Calculated properties

## zinc aluminum tin oxide (ZnAl₂SnO₅) (C2/m, No. 12)
r²SCAN+rVV10 results
computed E_g^dir: 1.53 eV

## palladium hafnium oxide (PdHf₃O₈) (P1, No. 1)
HSE06 results
computed E_g^dir: 2.91 eV

## BaGeO₃ (P6̄2m, No. 189)
HSE06 results
computed E_g^dir: 5.02 eV
computed band gap including spin-orbit coupling: 5.01 eV

## NaVCl₂F₄ (C2/m, No. 12)
r2SCAN results
computed E_g^dir: 1.73 eV

## Rb2IrF6 (P-3m1)
HSE06 results
computed E_g^dir: 2.21 eV

## Y3InO6 (R-3)
HSE06 results
computed E_g^dir: 5.37 eV
computed band gap including spin-orbit coupling: 5.19 eV
experimental value: Y1.5In0.5O3 (alloy, Ia-3): band gap = 4.7 eV (film, UV-vis transmission)

## manganese neptunium oxide (MnNpO₄) (Cmmm, No. 65)
HSE06 results
computed E_g^dir: 0.76 eV

## cesium strontium tantalum oxide (CsSrTaO₄) (P2₁/m, No. 11)
HSE06 results
computed E_g^dir: 5.61 eV
computed band gap including spin-orbit coupling: 5.57 eV
computed minimum direct band gap with spin-orbit coupling: 5.60 eV

## Sr₄Bi₄Mn₂Nb₄O₂₃ (C2/m, No. 12)
HSE06 results
computed E_g^dir: 2.37 eV
computed band gap including spin-orbit coupling: 2.14 eV

## Ba₅Ga₄Te₄S₇ (Imm2, No. 44)
HSE06 results
computed E_g^dir: 1.92 eV
computed band gap including spin-orbit coupling: 1.84 eV
computed minimum direct band gap with spin-orbit coupling: 1.84 eV

## rubidium lutetium zinc fluoride (RbLuZnF₆) (Pnma, No. 62)
PBE0 results
computed E_g^dir: 8.08 eV
ρ: 5.02 g/cm^3
energy relative to competing phases: 8 meV/atom

## Ba2InSbO6 (Fm-3m)
HSE06 results
computed E_g^dir: 2.62 eV
computed band gap including spin-orbit coupling: 2.62 eV
computed minimum direct band gap with spin-orbit coupling: 2.62 eV

## potassium strontium cadmium antimonide (K₂SrCdSb₂) (Pmc2₁, No. 26)
HSE06 results
computed E_g^dir: 0.86 eV

## yttrium cobalt fluoride (YCoF₅) (C2/c, No. 15)
HSE06 results
computed E_g^dir: 5.16 eV

## calcium chromium nitride (Ca₂CrN₃) (C2/c, No. 15)
HSE06 results
computed E_g^dir: 1.45 eV

## cesium magnesium chloride (Cs₃Mg₂Cl₇) (I4/mmm, No. 139)
HSE06 results
computed E_g^dir: 6.12 eV

## Sr₆Te₃Se₂S (C2/m, No. 12)
HSE06 results
computed E_g^dir: 2.65 eV
computed band gap including spin-orbit coupling: 2.22 eV
computed minimum direct band gap with spin-orbit coupling: 2.46 eV

## RbReCl6 (C2/c)
HSE06 results
computed E_g^dir: 0.99 eV

## yttrium osmium oxide (YOsO₄) (Pc, No. 7)
HSE06 results
computed E_g^dir: 2.20 eV
ρ: 7.84 g/cm^3
energy relative to competing phases: 68 meV/atom

## sodium lead scandium chloride (NaPbScCl₆) (P3̄1c, No. 163)
HSE06 results
computed E_g^dir: 5.02 eV
computed band gap including spin-orbit coupling: 4.70 eV
computed minimum direct band gap with spin-orbit coupling: 4.70 eV

## magnesium zirconium nitride (MgZrN₂) (I4₁/amd, No. 141)
r²SCANh results
computed E_g^dir: 1.62 eV
computed band gap including spin-orbit coupling: 1.60 eV
ρ: 5.24 g/cm^3

## cobalt rhodium oxide (CoRh₃O₆) (R3, No. 146)
HSE06 results
computed E_g^dir: 2.56 eV

## LiCdBO₃ (P1̄, No. 2)
r²SCANh results
computed E_g^dir: 4.03 eV
ρ: 4.53 g/cm^3
energy relative to competing phases: -19 meV/atom
experimental value: density = 4.5 g/cm³ (α, triclinic)

## Ba₅Sr₂O₅(O₂)₂ (P1̄, No. 2)
r2SCAN results
computed E_g^dir: 3.16 eV